## α-SmB3O6
r2SCAN results
remark: without LO-TO splitting
maximum zone-center phonon frequency (no LO-TO splitting): 1445 cm^-1

## SnW3S7Se (P3m1, trigonal)
rVV10 results
remark: without LO-TO splitting
maximum zone-center phonon frequency (no LO-TO splitting): 394 cm^-1

## In2SrP2 (R-3m, rhombohedral)
HSE06 results
remark: without LO-TO splitting
maximum zone-center phonon frequency (no LO-TO splitting): 281 cm^-1

## Ba2FeInO5 (Cmc21)
r2SCAN+U results
remark: without LO-TO splitting
maximum zone-center phonon frequency (no LO-TO splitting): 674 cm^-1

## C16H12Cl2CoN8 (P-1, triclinic)
r2SCAN+rVV10 results
remark: without LO-TO splitting
maximum zone-center phonon frequency (no LO-TO splitting): 3198 cm^-1

## Cd3Ag2Au4 (C2/m, monoclinic)
PET-OMAD-S (machine-learned potential) results
remark: without LO-TO splitting
maximum zone-center phonon frequency (no LO-TO splitting): 163 cm^-1

## HfAl2N2 (R-3m, rhombohedral), cell parameters taken from Sc2HfN2
r2SCAN+D3(BJ) results
remark: without LO-TO splitting
maximum zone-center phonon frequency (no LO-TO splitting): 383 cm^-1

## KSeO2F (P2_1/m, monoclinic), +0.8% uniaxial strain parallel to [100]
MACE-MPA-0 (machine-learned potential) results
remark: without LO-TO splitting
maximum zone-center phonon frequency (no LO-TO splitting): 843 cm^-1

## Ag4Au3Mg2 (C2/m, monoclinic)
EAM (force field) results
remark: without LO-TO splitting
maximum zone-center phonon frequency (no LO-TO splitting): 299 cm^-1

## W4S3Se5 (P3m1)
GFN1-xTB (tight binding) results
remark: doubtful: it relaxed to a cell whose proportions differ from the given one's by over 8%; without LO-TO splitting
maximum zone-center phonon frequency (no LO-TO splitting): 417 cm^-1

## InY3N (Pm-3m, cubic), (001) in-plane biaxial strain of +2.25%, no out-of-plane cell relaxation
r2SCAN results
remark: without LO-TO splitting
maximum zone-center phonon frequency (no LO-TO splitting): 399 cm^-1

## Y10RhAl3 (P63/mmc)
r2SCAN results
remark: without LO-TO splitting
maximum zone-center phonon frequency (no LO-TO splitting): 244 cm^-1

## In4GaP4Sb (Imm2), at 3 GPa
PET-MAD-S 1.6 (machine-learned potential) results
remark: without LO-TO splitting
maximum zone-center phonon frequency (no LO-TO splitting): 352 cm^-1

## TaB (Cmcm), +0.75% uniaxial strain along [001]
CHGNet 0.3.0 (machine-learned potential) results
remark: without LO-TO splitting
maximum zone-center phonon frequency (no LO-TO splitting): 350 cm^-1

## TaWPd2 (P4mm)
PET-MAD-S 1.6 (machine-learned potential) results
remark: without LO-TO splitting
maximum zone-center phonon frequency (no LO-TO splitting): 182 cm^-1

## Zn2Th (P6/mmm, hexagonal)
r2SCAN results
remark: has imaginary modes; without LO-TO splitting
maximum zone-center phonon frequency (no LO-TO splitting): 190 cm^-1

## Ga2Sr3N4 (Pnna, orthorhombic)
r2SCAN results
remark: without LO-TO splitting
maximum zone-center phonon frequency (no LO-TO splitting): 640 cm^-1

## PdBi2 (I4/mmm)
r2SCAN+rVV10 results
remark: without LO-TO splitting
maximum zone-center phonon frequency (no LO-TO splitting): 101 cm^-1

## Ca2TeF2 (P-3m1, trigonal)
SevenNet-l3i5 (machine-learned potential) results
remark: without LO-TO splitting
maximum zone-center phonon frequency (no LO-TO splitting): 282 cm^-1

## MgO (P6_3/mmc, hexagonal)
r2SCAN results
remark: without LO-TO splitting
maximum zone-center phonon frequency (no LO-TO splitting): 719 cm^-1
measured: MgO (rocksalt, Fm-3m): highest zone-centre phonon = 401 cm⁻¹ (powder, IR absorption)

## Li2FeS2O8 (P2_1/c, monoclinic)
r2SCAN+U results
remark: without LO-TO splitting
maximum zone-center phonon frequency (no LO-TO splitting): 1245 cm^-1

## HgLiRbTe2 (I-4m2, tetragonal)
AM05 results
remark: without LO-TO splitting
maximum zone-center phonon frequency (no LO-TO splitting): 284 cm^-1

## HgZn6S6Se (R3m, rhombohedral)
Stillinger-Weber (force field) results
remark: without LO-TO splitting
maximum zone-center phonon frequency (no LO-TO splitting): 464 cm^-1

## Al2AgLiTe4 (I-4, tetragonal)
LDA results
remark: without LO-TO splitting
maximum zone-center phonon frequency (no LO-TO splitting): 344 cm^-1

## CuCaSrF6 (P-31c, trigonal)
r2SCAN results
remark: without LO-TO splitting
maximum zone-center phonon frequency (no LO-TO splitting): 461 cm^-1

## BaPO3F (P2_1/c, monoclinic)
r2SCAN results
remark: without LO-TO splitting
maximum zone-center phonon frequency (no LO-TO splitting): 1202 cm^-1

## In2Zn2MgSe6 (P1, triclinic), biaxial ε∥ = +2%, (100) plane
HSE06 results
remark: without LO-TO splitting
maximum zone-center phonon frequency (no LO-TO splitting): 305 cm^-1

## CdCs2GeS4 (I-4, tetragonal)
PBEsol results
remark: without LO-TO splitting
maximum zone-center phonon frequency (no LO-TO splitting): 370 cm^-1

## MgCd2Zn3Se6 (P3m1)
r2SCAN results
remark: without LO-TO splitting
maximum zone-center phonon frequency (no LO-TO splitting): 319 cm^-1

## InRhIrTi (I-4m2, tetragonal)
HSE06 results
remark: without LO-TO splitting
maximum zone-center phonon frequency (no LO-TO splitting): 247 cm^-1

## CdRh5 (P4/mmm, tetragonal), -1.2% uniaxial strain parallel to [110]
r2SCAN results
remark: without LO-TO splitting
maximum zone-center phonon frequency (no LO-TO splitting): 234 cm^-1

## PuSi (Fm-3m, cubic)
HSE06 results
remark: not the ground state; without LO-TO splitting
maximum zone-center phonon frequency (no LO-TO splitting): 247 cm^-1